Calculated properties

At the r2SCAN+rVV10 level, hexagonal CaZn<sub>5</sub> (space group P6/mmm) shows a V/N of 16.8 Å3/atom.

At the r2SCAN meta-GGA level, orthorhombic CaMg<sub>2</sub>Zn (space group Cmcm) shows a V/N of 24.2 Å3/atom.

At the r2SCAN+U level, orthorhombic LiCuVO<sub>4</sub> (space group Imma) shows a V/N of 10.2 Å3/atom. In the lab, LiCuVO4 (Imma) shows a volume of 10.26 Å³/atom (diffraction).

According to PET-OMat-S (machine-learned potential), tetragonal ScHfCu<sub>2</sub> (space group I4/mmm) has a V/N of 17.0 Å3/atom.

At the r2SCAN+rVV10 level, tetragonal MgCuSn<sub>2</sub>As<sub>4</sub> (space group I-4) shows a V/N of 25.4 Å3/atom.

At the DFT (PBEsol) level, Sc2Te (space group P4/nmm) shows a V/N of 24.5 Å3/atom.

According to r2SCAN meta-GGA, monoclinic Bi<sub>2</sub>Cu(SeO<sub>3</sub>)<sub>4</sub> (space group P2<sub>1</sub>/c) has a V/N of 15.6 Å3/atom.

At the rev-vdW-DF2 level, rhombohedral ordered Sn<sub>0.4</sub>Ge<sub>0.6</sub>Se<sub>0.2</sub>Te<sub>0.8</sub> (space group R3m) shows a V/N of 29.7 Å3/atom.